Simulation summary

| Compound | Space group | System | Method | Remark | Result | measured |
|---|---|---|---|---|---|---|
| villiaumite (sodium fluoride) | - | -1% [110] uniaxial strain | GW (G0W0@PBEsol) | - | calculated VBM–CBM gap 10.7 eV | unstrained NaF (NaCl structure, Fm-3m): band gap 11.6 eV |
| fluorite-type strontium chloride | Fm-3m | (110)-plane biaxial strain: -0.5% | PBEsol | - | average volume per atom 27 Å³ per atom | unstrained SrCl2 (Fm-3m): volume 28.30 Å³/atom (diffraction) |
| trigonal PbSiGe2 | P3m1 | (11-20) surface plane, 6.2 Å thick film | PBEsol | - | work function Φ 4.5 eV | - |
| orthorhombic LiI·H2O | Pmma | - | DD-r2SCANH with spin-orbit coupling | - | DD-r2SCANH minimum direct gap minus fundamental gap 0.08 eV | - |
| monoclinic Bi3Mg6As | Cm | - | PBEsol | - | average volume per atom 26 Å³ per atom | - |
| cubic SnPd3H | Pm-3m | - | r2SCAN | - | frequency of the highest optical mode at q = 0 neglecting LO–TO splitting 376 1/cm; minimum optical vibrational frequency 100 1/cm; ν(H) with the other atoms fixed 375 1/cm | - |
| zinc-blende Si0.5Ge0.5 | - | +1% biaxial (001) strain at constant perpendicular cell length | PBEsol | - | direction-averaged hole mass mh (harmonic mean) 0.135 m_0; total energy per atom referenced to zero strain 2.432 meV/atom; mean in-plane stress σ∥ (positive = tensile) 1.852 GPa | - |
| trigonal ordered In0.5Ga0.5P | P3m1 | (0001)-plane biaxial strain: -1.2% | GFN1-xTB (tight binding) | - | softest optical mode frequency at q = 0 (negative if unstable) 53.13 1/cm | - |
| monoclinic metaarsenous acid | P21 | - | r2SCAN+D4 | - | net magnetic moment μ 0.0 μB/atom | - |
| Li3Lu3W2O12 | Ia-3d | - | HSE06 | - | calculated lowest direct bandgap 4.83 eV; crystallographic density Dx 8.34 g/cm3; formation energy with respect to competing phases 42 meV/atom | - |
| orthorhombic ruthenium diselenide | Pnnm | - | PBEsol | without LO-TO splitting | highest Γ-point phonon frequency 289 1/cm | - |
| KLaS2 | R-3m | +1.5% biaxial strain in the (0001) plane | PET-OMAD-S (machine-learned potential) | - | softest optical mode frequency at q = 0 (negative if unstable) 86.07 1/cm; average κL at 300 K 1.341 W m⁻¹ K⁻¹; κL (⊥ c, 300 K) 1.409 W m⁻¹ K⁻¹; phonon thermal conductivity along the c-axis at 300 K 1.205 W m⁻¹ K⁻¹; mean phonon thermal conductivity κph at 300 K, excluding phonon-isotope scattering 1.343 W m⁻¹ K⁻¹ | - |
| trigonal ordered In0.75Sc0.25N | P3m1 | - | PBEsol0 | - | calculated VBM–CBM gap 2.2 eV | - |
| cubic Zn2RhMn | Fm-3m | - | r2SCAN | - | crystallographic density Dx 8.80 g/cm3; formation energy with respect to competing phases -4 meV/atom; crystal binding energy relative to isolated atoms 3.28 eV/atom; N(EF) 0.28 per eV per atom | - |
| trigonal V5Tl3O14 | P31m | - | HSE06 | - | calculated VBM–CBM gap 3.2 eV | - |
| orthorhombic Al2WTi | Pmmm | shear strain of +2.25% between the [001] and [010] directions | PBE | - | mean density of states in a window of roughly ±0.2 eV centred on EF 0.518 states/eV per atom; mean Fermi speed 4.229 10⁵ m/s | - |